Computed values

| crystal | space group | system | theory | remark | result | experiment |
|---|---|---|---|---|---|---|
| Mg₂RuO₄ | Fd3̄m | temperature: 300 | DFT-r2SCAN | - | lattice thermal conductivity along the c axis at room temperature (BTE, r2SCAN) 9.84 W/m·K; r2SCAN gain in phonon thermal conductivity at room temperature with all elements monoisotopic 1.9 % | - |
| ZnFeInO4 | P-6m2 | - | r2SCAN+U | - | magnetic moment 0.00 μB per atom | - |
| Mg₂Cd₂S₃Se | Cmmm | neutral Cd vacancy (V_Cd), 32-atom host supercell, chemical potentials taken from the elemental phases | DFT-HSE06 | doubtful: it includes the strain energy of another functional's geometry | E_f 3.62 eV | - |
| HfSnSe₃ | P2₁/m | - | r2SCAN+rVV10 | - | V/N 26.8 A^3/atom | - |
| LiPbLaCl₆ | P3̄1c | - | r2SCAN+rVV10 | - | main component V_zz of the EFG tensor at La 4.47 ×10²¹ V/m²; asymmetry parameter of the electric field gradient at La 0.00; magnitude of e²qQ/h at the La site 22.3 MHz; frequency of the uppermost La NQR line 4.78 MHz; main component V_zz of the EFG tensor at Cl 5.60 ×10²¹ V/m²; asymmetry parameter of the electric field gradient at Cl 0.69 | - |
| MgIn2Sn2 | P4/mbm | - | DFT-r2SCAN | - | unscreened free-carrier plasma energy ħω_p 6.20 eV; smallest eigenvalue of the unscreened plasma frequency tensor 5.86 eV; lowest plasmon energy ħω_pl 12.01 eV; localised surface plasmon Q factor (−ε_1/ε_2) for 633 nm light 0.98; solar absorptivity of the opaque material 20 %; light transmittance τ_v of a 10 nm layer 13 % | - |
| defect chalcopyrite ZnAl₂Te₄ | - | - | r2SCAN+rVV10 | - | vibrational Helmholtz energy A_vib at 50 K 29 meV atom⁻¹; vibrational Helmholtz energy A_vib at 100 K 23 meV atom⁻¹; vibrational Helmholtz energy A_vib at 200 K 0.0 meV atom⁻¹; vibrational Helmholtz energy A_vib at 298 K -35 meV atom⁻¹; vibrational Helmholtz energy A_vib at 600 K -182 meV atom⁻¹; vibrational Helmholtz energy A_vib at 1000 K -437 meV atom⁻¹ | - |
| K₃Al₂(PO₄)₃ | Pna2₁ | - | DFT-r2SCAN | - | incompressibility 34 GPa | - |
| FeSi-type RuSi | P213 | interstitial Al | r2SCAN, against HSE06's band edges | - | ionisation energy of the defect's deepest level with respect to the closer band edge 0.32 eV | - |
| Tl₆TeO₆ | R3̄ | - | DFT-r2SCAN | - | V/N 19.5 A^3/atom | volume 19.02 Å³/atom (diffraction) |
| Cu₅FeSc₆O₁₃ | P6̄m2 | - | r2SCAN+U | - | rigidity modulus 49 GPa; Young modulus 132 GPa | - |
| Hf6TiC7 | R-3m | neutral H interstitial, 42-atom cell | HSE12 | - | density of states within about 0.4 eV of the Fermi energy 0.092 states/eV per atom | - |
| FeGa₂Cl₆ | C2/c | - | r2SCAN+U+rVV10 | - | magnetic moment 0.00 μB per atom | - |
| Ag₂MgSnTe₄ | I4̄2m | - | HSE06+SOC | - | S (undoped, 600 K) -294 μV/K; S (undoped, 900 K) -148 μV/K | - |
| TaSi₂ | Fddd | - | DFT-HSE06 | - | computed band gap 0.00 eV | TaSi2 (P6422): band gap 0 eV (a metal, no gap) |
| Mg₆SeS₅ | C2/m | - | DFT-r2SCAN | - | percentage change in lattice constant a for a volume change of 1% 0.33; percentage b-axis strain at 1% volumetric strain 0.34; percent c-axis strain at 1% volumetric strain 0.33 | - |
| Sc₃O₃(PO₄) | R3m | - | DFT-r2SCAN | - | electron density-of-states effective mass 9.0 mₑ; effective density of states in the conduction band at room temperature 6.8e+20 cm⁻³; energy separation to the next conduction band 0.25 eV; hole effective mass m_p* 3.3 mₑ; m_h* (DOS) 9.1 mₑ; N_v at room temperature 6.9e+20 cm⁻³ | - |
| Rb₃MoO₄ | Pmn2₁ | - | r2SCAN+U+rVV10 | - | E_f -1.93 eV atom⁻¹ | - |
| NbCoAs | Pnma | (112) surface | DFT-r2SCAN | - | vacuum work function 4.36 eV | - |
| B₂SeS₂ | I4₁md | - | DFT-r2SCAN | - | high-frequency dielectric constant 6.17; lattice contribution to the static dielectric constant 0.95; refractive index n 2.48; optical anisotropy Δn 0.092; normal-incidence reflectance below the band gap 0.181; optical polarizability 12.0 Å³ per formula unit | - |
| SnI₂ | P3m1 | applied [0001]–[11̄00] shear of +1.12% | r2SCAN+rVV10 | - | min. optical phonon freq. at Γ (imag. as negative) 13.77 1/cm | - |
| Cd₄S₃Te | P4̄m2 | - | DFT-r2SCAN | - | min. optical phonon freq. at Γ (imag. as negative) 33.61 1/cm; Tr(κ_L)/3 at room temperature 4.821 W/m·K; 300 K lattice thermal conductivity (LTC) transverse to the c axis 5.517 W/m·K; isotopically pure lattice thermal conductivity κ_pure at room temperature, averaged over x, y and z 4.930 W/m·K | - |
| LaCo3B2 | P6/mmm | - | r2SCAN+SOC | - | orbital moment μ_L of Co for spins parallel to the a axis 0.024 μB | - |
| AlTi₂O₅ | Cmcm | - | spin-polarised G0W0 from HSE06 (with r2SCAN+U's spin-orbit coupling added) | - | exchange splitting of the conduction band minimum from G0W0 on top of HSE06 including spin-orbit coupling 0.29 eV; separation between the CBM and the lowest empty d state in spin-orbit-corrected one-shot GW starting from HSE06 0.00 eV | - |